Computed values

Experiment gives NiSe2 (Pa-3) a Sommerfeld coefficient of 8.49 mJ/(mol K²) (by heat capacity). nickel diselenide (NiSe2) (Pa-3) was studied in PBEsol+DMFT, where its Sommerfeld coefficient γ equals 6.237 mJ/(mol K²).
Within PBEsol+DMFT, a (001) film of Fe4Zn3 (about 10 Å thick ({100} on the underlying cubic axes), with Hg for the outermost Zn) is found to have a Sommerfeld coefficient γ of 101.50 mJ/(mol K²).
Sn5Mn8 (Pnma) was studied in r2SCAN, quasi-harmonic to first order, at constant pressure, with the electrons' part, if any, where its Cp(300 K) from r2SCAN equals 324 J/(mol K).
ordered Mg0.5Zn0.5Al (I-4m2) was studied in r²SCAN, where its energy above the convex hull equals 90 meV atom⁻¹, its cohesive energy Ec equals 2.57 eV atom⁻¹, its total DOS at the Fermi energy equals 0.35 per eV per atom, its bare electronic specific heat coefficient γ equals 1.66 mJ/(mol K²) and its D_calc equals 3.53 g cm⁻³.
Within r²SCAN, Ba3Rh2In4 (C2/m) is found to have an energy above the convex hull of 50 meV atom⁻¹, a cohesive energy Ec of 3.47 eV atom⁻¹, a total DOS at the Fermi energy of 0.66 per eV per atom, a bare electronic specific heat coefficient γ of 14.04 mJ/(mol K²) and a D_calc of 6.67 g cm⁻³.
Sc4BS3 (Cmmm) was studied in r2SCAN, harmonic, where its ratio of the frequencies just above and just below the lowest phonon gap in r2SCAN (1 for a gapless spectrum) equals 1.15, its r2SCAN ZPE equals 49.7 meV atom⁻¹ and its vibrational entropy S_vib at 298 K (r2SCAN) equals 179.2 J/(mol K).
Within r²SCAN, Ti4MnPt5 (Pmmm) is found to have an energy above the convex hull of 21 meV atom⁻¹, a cohesive energy Ec of 5.97 eV atom⁻¹, a total DOS at the Fermi energy of 0.59 per eV per atom, a bare electronic specific heat coefficient γ of 14.0 mJ/(mol K²), a D_calc of 13.3 g cm⁻³ and a formation energy E_f calculated with spin–orbit coupling (SOC) of -0.924 eV atom⁻¹.
Within r2SCAN, harmonic, at constant volume, Mg13TeS12 (C2/m) is found to have a constant-volume heat capacity at 298 K (r2SCAN, harmonic approximation) of 588 J/(mol K).
IrLa2S5 (Pbam) was studied in r²SCAN, where its energy above the convex hull equals 104 meV atom⁻¹, its cohesive energy Ec equals 5.38 eV atom⁻¹, its total DOS at the Fermi energy equals 0.41 per eV per atom, its bare electronic specific heat coefficient γ equals 7.76 mJ/(mol K²), its D_calc equals 6.11 g cm⁻³ and its formation energy E_f calculated with spin–orbit coupling (SOC) equals -1.671 eV atom⁻¹.
ScCu4In (F-43m) was studied in r²SCAN, where its constant-volume heat capacity at 50 K equals 42.0 J/(mol K), its constant-volume heat capacity at 100 K equals 97.8 J/(mol K), its constant-volume heat capacity at 200 K equals 132.6 J/(mol K), its constant-volume heat capacity at 298 K equals 141.6 J/(mol K), its constant-volume heat capacity at 600 K equals 147.6 J/(mol K) and its constant-volume heat capacity at 1000 K equals 148.8 J/(mol K).
Within GGA-PBEsol, AlNiRuTi (F-43m) is found to have a softest optical mode frequency at q = 0 (negative if unstable) of 196.8 1/cm, an isotropically averaged linear thermal expansion coefficient (TEC) at 300 K of 8.366 ppm/K, an average Grüneisen parameter at 300 K of 1.742, a molar heat capacity at constant pressure and 300 K of 93.16 J/(mol K) and a third-law entropy at 298.15 K of 106.72 J/(mol K).
Al9Ir3Hf2 (Cmcm) was studied in r²SCAN, where its energy above the convex hull equals 0.0 meV atom⁻¹, its cohesive energy Ec equals 5.57 eV atom⁻¹, its total DOS at the Fermi energy equals 0.09 per eV per atom, its bare electronic specific heat coefficient γ equals 2.9 mJ/(mol K²), its D_calc equals 8.94 g cm⁻³ and its formation energy E_f calculated with spin–orbit coupling (SOC) equals -0.818 eV atom⁻¹.
Sr2LaPd4Ge4 (Immm) was studied in r²SCAN, where its energy above the convex hull equals 0.0 meV atom⁻¹, its cohesive energy Ec equals 4.43 eV atom⁻¹, its total DOS at the Fermi energy equals 0.47 per eV per atom, its bare electronic specific heat coefficient γ equals 12.2 mJ/(mol K²) and its D_calc equals 7.17 g cm⁻³.
Al2Zn2Sr (I4/mmm) was studied in r²SCAN, where its energy above the convex hull equals 72 meV atom⁻¹, its cohesive energy Ec equals 2.64 eV atom⁻¹, its total DOS at the Fermi energy equals 0.36 per eV per atom, its bare electronic specific heat coefficient γ equals 4.25 mJ/(mol K²) and its D_calc equals 4.30 g cm⁻³.
Within r2SCAN+rVV10, InLaBa3Se6 (R-3c) is found to have a 50 K vibrational entropy of 76 J/(mol K), a 100 K vibrational entropy of 201 J/(mol K), a 200 K vibrational entropy of 371 J/(mol K), a 298 K vibrational entropy of 476 J/(mol K), a 600 K vibrational entropy of 666 J/(mol K) and a 1000 K vibrational entropy of 804 J/(mol K).
Ni3Co3GeSi5 (Pmm2) was studied in PBEsol+DMFT, where its Sommerfeld coefficient γ equals 32.44 mJ/(mol K²).
LiTa11Si24 (C2) (element: Li) was studied in r2SCAN, harmonic, where its ratio of the frequencies just above and just below the lowest phonon gap in r2SCAN (1 for a gapless spectrum) equals 1.06, its r2SCAN ZPE equals 48.2 meV atom⁻¹, its vibrational entropy S_vib at 298 K (r2SCAN) equals 835 J/(mol K), its lithium phonon band centre ωav (r2SCAN) equals 380 1/cm, its average force constant of the Li atoms from the r2SCAN meta-GGA equals 62 N/m and its RMS displacement of Li along one axis at 0 K (r2SCAN) equals 0.0833 angstrom.
AlNi2Mg (Fm-3m) was studied in PBEsol+DMFT, where its Sommerfeld coefficient γ equals 5.828 mJ/(mol K²).
RuMn2 (Cmcm) was studied in r²SCAN, where its energy above the convex hull equals 15 meV atom⁻¹, its cohesive energy Ec equals 4.38 eV atom⁻¹, its total DOS at the Fermi energy equals 0.37 per eV per atom, its bare electronic specific heat coefficient γ equals 2.64 mJ/(mol K²) and its D_calc equals 8.49 g cm⁻³.
Within r²SCAN, TlRh2Ce2 (P4/mbm) is found to have an energy above the convex hull of 0.0 meV atom⁻¹, a cohesive energy Ec of 4.91 eV atom⁻¹, a total DOS at the Fermi energy of 1.24 per eV per atom, a bare electronic specific heat coefficient γ of 14.65 mJ/(mol K²), a D_calc of 10.54 g cm⁻³ and a formation energy E_f calculated with spin–orbit coupling (SOC) of -0.751 eV atom⁻¹.
Within r2SCAN+rVV10, V3MoS8 (Cm) is found to have a 50 K vibrational entropy of 13 J/(mol K), a 100 K vibrational entropy of 56 J/(mol K), a 200 K vibrational entropy of 168 J/(mol K), a 298 K vibrational entropy of 262 J/(mol K), a 600 K vibrational entropy of 454 J/(mol K) and a 1000 K vibrational entropy of 602 J/(mol K).
Ti4Ba2O9F2 (C2/m) was studied in r²SCAN, where its 50 K vibrational entropy equals 22 J/(mol K), its 100 K vibrational entropy equals 83 J/(mol K), its 200 K vibrational entropy equals 224 J/(mol K), its 298 K vibrational entropy equals 345 J/(mol K), its 600 K vibrational entropy equals 604 J/(mol K) and its 1000 K vibrational entropy equals 811 J/(mol K).
manganese thiogallate (MnGa2S4) (P-42m) was studied in r²SCAN, where its constant-volume heat capacity at 50 K equals 38.5 J/(mol K), its constant-volume heat capacity at 100 K equals 85.4 J/(mol K), its constant-volume heat capacity at 200 K equals 137.9 J/(mol K), its constant-volume heat capacity at 298 K equals 156.1 J/(mol K), its constant-volume heat capacity at 600 K equals 169.4 J/(mol K) and its constant-volume heat capacity at 1000 K equals 172.9 J/(mol K).
Nb2Te2Se (C2/m) was studied in r²SCAN, where its energy above the convex hull equals 30 meV atom⁻¹, its cohesive energy Ec equals 4.68 eV atom⁻¹, its total DOS at the Fermi energy equals 0.32 per eV per atom, its bare electronic specific heat coefficient γ equals 3.70 mJ/(mol K²), its D_calc equals 7.30 g cm⁻³ and its formation energy E_f calculated with spin–orbit coupling (SOC) equals -0.685 eV atom⁻¹.